First-principles data

- tetragonal AgBS2 (#122): r2SCAN+rVV10 E_form -0.3 eV/atom
- cubic Pd3FeB (#221): DFT (r2SCAN) E_form 0.0 eV/atom
- tetragonal Au3CaGe (#129): r2SCAN+rVV10 E_form -0.5 eV/atom
- rhombohedral Nb4As3Te2 (#160): optB86b-vdW E_form -0.6 eV/atom
- rhombohedral FeCo2NiSe6 (#146): DFT (r2SCAN) E_form -0.3 eV/atom
- monoclinic Co2Sr3O6 (#12): r2SCAN+U E_form -2.3 eV/atom
- triclinic Cd3Hg7CuGdTe4Se8 (#1): r2SCAN+rVV10 E_form -0.4 eV/atom
- hexagonal Be3ZnRbF9 (#188): DFT (r2SCAN) E_form -3.3 eV/atom
- Nb2S3 (C2/m): DFT (r2SCAN) E_form -1.3 eV/atom
- rhombohedral CrCuO2 (#166): r2SCAN+U+rVV10 E_form -1.8 eV/atom; vs observed: formation enthalpy = -670.8 kJ/mol (delafossite 3R, powder, 298 K, third-law analysis of literature emf data with measured heat capacity)
- tetragonal AuRu2La3 (#123): DFT (r2SCAN) E_form -0.4 eV/atom
- monoclinic AgSbBr4 (#15): r2SCAN+rVV10 E_form -0.6 eV/atom